DFT results

At the r2SCAN + SOC level, electron carriers in Ba<sub>2</sub>HfS<sub>4</sub> (I4/mmm, #139) shows a Seebeck coefficient at 900 K and a carrier concentration of 1e+18 cm⁻³ of -537 μV K⁻¹, a Seebeck coefficient at 900 K and a carrier concentration of 1e+19 cm⁻³ of -347 μV K⁻¹ and a Seebeck coefficient at 900 K and a carrier concentration of 1e+20 cm⁻³ of -152 μV K⁻¹.
At the r2SCANh level, BaGa4Se7 (Pc) shows a calculated minimum direct band gap of 2.68 eV. In experiments on BaGa4Se7 (Pc), the band gap is 2.64 eV.
At the r2SCAN+rVV10 level, AsP<sub>3</sub> (Pm, #6) shows an energy per unit area required to peel a layer from the bulk of 11.1 meV/Å^2, an E<sub>exfol</sub>/atom of 60 meV/atom, an exfoliation energy of the unrelaxed monolayer of 28.8 meV/Å^2 and a vacuum level difference between the two sides of the monolayer of 0.27 eV.
At the HSE06 + SOC level, electron carriers in NaSn<sub>2</sub>(PO<sub>4</sub>)<sub>3</sub> (R-3, #148) shows a (S²σ/τ)_max at T = 300 K of 2.9 ×10¹⁰ W/(m K² s), a (S²σ/τ)_max at T = 600 K of 8.1 ×10¹⁰ W/(m K² s) and a (S²σ/τ)_max at T = 900 K of 15 ×10¹⁰ W/(m K² s).
According to HSE06+MBD-FI (on r2SCAN+U+rVV10's structures), CoHPO<sub>3</sub>·H<sub>2</sub>O (Ama2, #40) (scheme: MBD-FI, parts: layers) has a HSE06+MBD-FI exfoliation energy of 10.2 meV/Å^2.
According to r2SCAN with HSE06 band edges, interstitial F in SrCaF4 (R-3m) has an E<sub>ZPL</sub> (electron capture, initial charge 0) of 7.07 eV, a Franck–Condon relaxation energy on electron trapping by the 0 charge state of 2.37 eV, a ⟨ħω⟩ (e⁻ capture, initial q = 0) of 51 meV, a Huang–Rhys factor S (lower bound, electron capture, q = 0) of 46.8 and an emission peak energy for radiative electron capture in charge state 0 of 4.70 eV.
At the DFT-r2SCAN level, YSc<sub>5</sub>Zn<sub>4</sub> (P4/mmm, #123) shows an ε″ (interband, 0.5 eV) of 78, an ε″ (interband, 0.75 eV) of 24, an ε″ (interband, 1 eV) of 18, an ε″ (interband, 1.25 eV) of 19, an ε″ (interband, 1.5 eV) of 18 and an ε″ (interband, 2 eV) of 14.
According to r2SCAN+rVV10, RbUOCl<sub>4</sub> (C2/m, #12) has a mean Bader charge on rubidium atoms of 0.87 e, a mean Bader charge on uranium atoms of 2.67 e, a mean Bader charge on oxygen atoms of -1.08 e and a mean Bader charge on chlorine atoms of -0.62 e.
According to DFT-HSE06, Ni4AgSe8 (F-43m) (+1.6% uniaxial strain along [111]) has an atomic volume of 20.3 A^3/atom.
According to DFT-r2SCAN, Sr<sub>3</sub>Pd<sub>2</sub>Si<sub>4</sub> (C2/m, #12) has a hyperbolic window width of 0.81 eV and an interband ε<sub>2</sub> averaged over 800–2500 nm of 17.
At the r2SCAN+U level, KFeHBP<sub>2</sub>O<sub>9</sub> (P-1, #2) shows an average Bader volume of K of 18.9 Å^3, an average Bader volume of Fe of 7.5 Å^3, an average Bader volume of H of 3.0 Å^3, an average Bader volume of B of 1.1 Å^3, an average Bader volume of P of 2.7 Å^3 and an average Bader volume of O of 15.0 Å^3.
At the r2SCAN+rVV10 level, KLiIrCl<sub>6</sub> (P-31c, #163) shows a VB effective density of states at 300 K of 2.7e+20 cm^-3, a splitting between the top valence band and the next same-spin band of 0.00 eV and an absolute energy difference between the majority- and minority-spin VBMs of 0.18 eV.
At the r2SCAN+rVV10 level, Rb<sub>2</sub>Sc<sub>2</sub>PaTe<sub>6</sub> (C2/m, #12) shows an EFG tensor eigenvalue V<sub>zz</sub> for Rb of -3.69 ×10²¹ V/m², a quadrupole asymmetry parameter for rubidium of 0.15, a Rb NQCC (absolute value) of 11.9 MHz, a highest-frequency Rb NQR line of 5.98 MHz, an EFG tensor eigenvalue V<sub>zz</sub> for Sc of -0.30 ×10²¹ V/m² and a quadrupole asymmetry parameter for scandium of 0.20.
According to DFT (LDA), MgCdO2 (I-42d) has a lowest ω<sub>opt</sub>(Γ) (< 0 if imaginary) of 96.28 cm-1.
According to DFT-HSE06, the Cl<sub>i</sub> defect in O-Te glass (33.3 at.% Te, balance O) (avg. over sites) (remark: this method missed its lab check; a learned potential made the glass; only 2 of 6 sites gave a value) has an unrelaxed charge transition level from E<sub>VBM</sub>, +1 → 0 in the +1 geometry of 3.19 eV and a vertical transition level (+1 → 0), depth below the conduction band minimum of 0.70 eV.
At the DFT-r2SCAN level, Zr<sub>5</sub>Co<sub>2</sub>Ir (I4/mcm, #140) shows an ε″ (interband, 0.5 eV) of 86, an ε″ (interband, 0.75 eV) of 67, an ε″ (interband, 1 eV) of 50, an ε″ (interband, 1.25 eV) of 41, an ε″ (interband, 1.5 eV) of 32 and an ε″ (interband, 2 eV) of 25.
At the DFT-r2SCAN level, Ca<sub>3</sub>LaIn<sub>2</sub> (Pmc2<sub>1</sub>, #26) shows an ε″ (interband, 3 eV) of 7.2 and an ε″ (interband, 5 eV) of 4.3.
According to r2SCAN and r2SCAN+rVV10, Bi<sub>3</sub>InS<sub>6</sub> (Cmc2<sub>1</sub>, #36) (remark: signs depend on the cell's orientation) has a r42 (ionic) of -12.7 pm/V, a r51 (ionic) of -8.39 pm/V, a r33 (ionic) of 7.10 pm/V, a r13 (ionic) of -7.10 pm/V and a r23 (ionic) of -4.38 pm/V.
At the DFT-r2SCAN level, V2NiCu (P4/mmm) shows an EFG tensor eigenvalue V<sub>zz</sub> for V of 1.73 ×10²¹ V/m², a quadrupole asymmetry parameter for vanadium of 0.00, a V NQCC (absolute value) of 2.17 MHz, a highest-frequency V NQR line of 0.465 MHz, an EFG tensor eigenvalue V<sub>zz</sub> for Ni of 0.11 ×10²¹ V/m² and a quadrupole asymmetry parameter for nickel of 0.00.
According to MS1, LaHfSbO6 (P312) (+0.5% biaxial strain in the (11-20) plane) has an atomic volume of 14.5 A^3/atom.
According to r2SCAN+rVV10, 1L HfSe<sub>2</sub> contacted by Re(0001) has a work per unit area to rigidly separate the interface of 1.23 J/m², an interfacial separation d<sub>int</sub> of 2.47 Å and a work function Φ of the contact of 5.04 eV.
At the r2SCAN+rVV10 level, amorphous Ge44Si23Te20Se13 (remark: a learned potential made the glass; this method failed its lab check; its conductivities tend to be low) shows an Allen–Feldman (AF) thermal conductivity at T = 300 K of 0.212 W m-1 K-1 and a 300 K thermal diffusivity of 0.146 mm²/s.
According to DFT-PBEsol, L12 Au<sub>3</sub>Li has an atomic volume of 15.8 A^3/atom. In the lab, it shows a volume of 15.68 Å³/atom (diffraction).
According to r2SCAN+rVV10, C<sub>8</sub>H<sub>10</sub>N<sub>4</sub>O<sub>2</sub> (P-1, #2) has a ΔH<sub>f</sub> of -0.03 eV/atom.